Simulation summary

compound; symmetry; system; functional; remark; volume per atom [A^3/atom]; observed
triclinic InGa3Sn; P-1; -; r2SCAN meta-GGA; -; 22.1; -
Heusler NbCo2Al; Fm-3m; at 2 gigapascals; r2SCAN meta-GGA; -; 13.0; -
tetragonal YSc2Pd3; P4/mmm; -1.6% biaxial strain parallel to (001); PET-MAD-S 1.6 (machine-learned potential); -; 18.7; -
orthorhombic V2Ni3; Cmcm; -; PET-OMat-S (machine-learned potential); -; 11.7; -
rhombohedral FeCo3Si4; R3; -; r2SCAN meta-GGA; -; 10.7; -
cubic K2HgSe; Fm-3m; -; WC; -; 30.1; -
C15 ZrCo2; Fd-3m; -; SevenNet-0 (machine-learned potential); -; 13.8; volume = 13.89 Å³/atom (diffraction)
double perovskite Sr2GdRuO6; -; -; r2SCAN meta-GGA; -; 13.9; -
monoclinic PtSSe; C2/m; -1.2% biaxial strain parallel to (100); PET-OMat-S+D3(BJ) (machine-learned potential); -; 20.1; -
monoclinic NdSc3O8; Cm; -; GAM; -; 12.1; -
rhombohedral K2BaCdBr6; R3; -; r2SCAN+rVV10; -; 36.5; -
TiRhPt; P63/mmc; -; r2SCAN meta-GGA; -; 14.7; -
HfFe4Zr; F-43m; +2% uniaxial strain along [001]; PET-OMat-S (machine-learned potential); -; 14.3; -
tetragonal InSc3Ag2; P4/mmm; -; SevenNet-0 (machine-learned potential); doubtful: it relaxed to a cell whose proportions differ from the given one's by over 8%; 21.3; -
monoclinic Zr4Ta2Ge3C3; C2/c; -; r2SCAN meta-GGA; -; 15.6; -
Sr2MgAg2; P4/mbm; -; r2SCAN meta-GGA; -; 29.8; -
orthorhombic strontium zirconate; Pnma; -; PET-OMat-S (machine-learned potential); -; 14.2; volume = 13.79 Å³/atom (diffraction)
trigonal InHfS2; P3m1; -; r2SCAN+rVV10; -; 23.6; -
Ag3Au4In2; C2/m; -; r2SCAN meta-GGA; -; 18.2; -
tetragonal Na5NiO2S; P4/mmm; -; r2SCAN meta-GGA; -; 18.4; volume = 18.99 Å³/atom (diffraction)
orthorhombic palladium diselenide; -; -; SCAN; -; 22.9; volume = 21.20 Å³/atom (diffraction)
Sc3NbPt12; P4/mmm; -; r2SCAN meta-GGA; -; 15.7; -
monoclinic MgAg2SiTeSe3; Cm; -; HSE06 hybrid DFT; -; 26.7; -
orthorhombic GaZr6N4; Cmcm; -; r2SCAN meta-GGA; -; 14.3; -
rhombohedral ZnHg3Se4; R3m; -; r2SCAN meta-GGA; -; 27.8; -
Hf2CuSi3; Cmcm; -; r2SCAN meta-GGA; -; 15.6; -
orthorhombic CN; Pnnm; -; r2SCAN meta-GGA; -; 6.2; -
orthorhombic YFeOs; Pnma; -; r2SCAN meta-GGA; -; 18.3; -
monoclinic V3SIBr6; Cm; -; r2SCAN+U+rVV10; -; 26.7; -
Cs2SnBrCl3; I4mm; -; r2SCAN+rVV10; -; 37.9; -
tetragonal BaPdSi3; I4mm; -; HISS+SOC; -; 19.5; -
orthorhombic CuCdAlS3; C222; -; r2SCAN+rVV10; -; 20.2; -